DFT results

Calculations on hexagonal BaSi2 in P6/mmm, No. 191 (-3% (11-20) biaxial strain) with MS-B86bl yield a volume of 24.1 Å³ per atom. In experiments on unstrained BaSi2 (P6/mmm), the volume is 26.87 Å³/atom (diffraction).
Calculations on TiCo2Al2 in R3m (-1% uniaxial strain along [0001]) with EAM (force field) (remark: doubtful: it relaxed to a cell whose proportions differ from the given one's by over 8%) yield a volume of 14.5 Å³ per atom.
With r2SCAN+rVV10, we obtain for rhombohedral NaBaTiTaO6 in R3m, No. 160 a volume of 12.5 Å³ per atom.
Calculations on monoclinic Ba3CaNp2O9 in C2/m, No. 12 with r²SCAN yield a volume of 16.6 Å³ per atom.
With r²SCAN, we obtain for tetragonal Cr2Rh3Cu in P4/mmm, No. 123 a volume of 13.3 Å³ per atom.
With r2SCAN+rVV10, we obtain for triclinic C16H12N2O3 in P-1, No. 2 a volume of 9.3 Å³ per atom.
Calculations on monoclinic Ti6Si2CN2 in C2, No. 5 with PET-MAD-S 1.6 (machine-learned potential) yield a volume of 13.0 Å³ per atom.
Calculations on double perovskite Ba2YBiO6 with r²SCAN yield a volume of 15.9 Å³ per atom. Experimentally, it has a volume of 15.73 Å³/atom (diffraction).
Calculations on chalcopyrite CuAlSe2 in I-42d, No. 122 with r²SCAN yield a volume of 21.6 Å³ per atom. When it is measured, the volume is 21.54 Å³/atom (diffraction).
Calculations on trigonal AgScSe2 in P-3m1, No. 164 with r²SCAN yield a volume of 21.8 Å³ per atom.
With r2SCAN+rVV10, we obtain for tetragonal AuInTe2 in P-4m2, No. 115 a volume of 32.8 Å³ per atom.
Calculations on cubic Rb2MnFeC6N6 in Fm-3m, No. 225 (-1% uniaxial strain parallel to [111]) with PET-OMat-S (machine-learned potential) yield a volume of 15.6 Å³ per atom.
Calculations on monoclinic C6H8ClN3O2 in P21/c, No. 14 with r2SCAN+rVV10 yield a volume of 9.5 Å³ per atom. Measurements on it find a volume of 10.38 Å³/atom (298 K, diffraction).
Calculations on monoclinic Cd2ScPd2 in C2/m, No. 12 with r2SCAN+SOC yield a volume of 17.9 Å³ per atom.
Calculations on orthorhombic BiNbO4 in Cmc21, No. 36 with SCAN yield a volume of 14.3 Å³ per atom. Experiment gives BiNbO4 (P-1) a volume of 13.55 Å³/atom (diffraction).
Calculations on monoclinic BaMgF6 in C2/m, No. 12 with r²SCAN yield a volume of 14.6 Å³ per atom.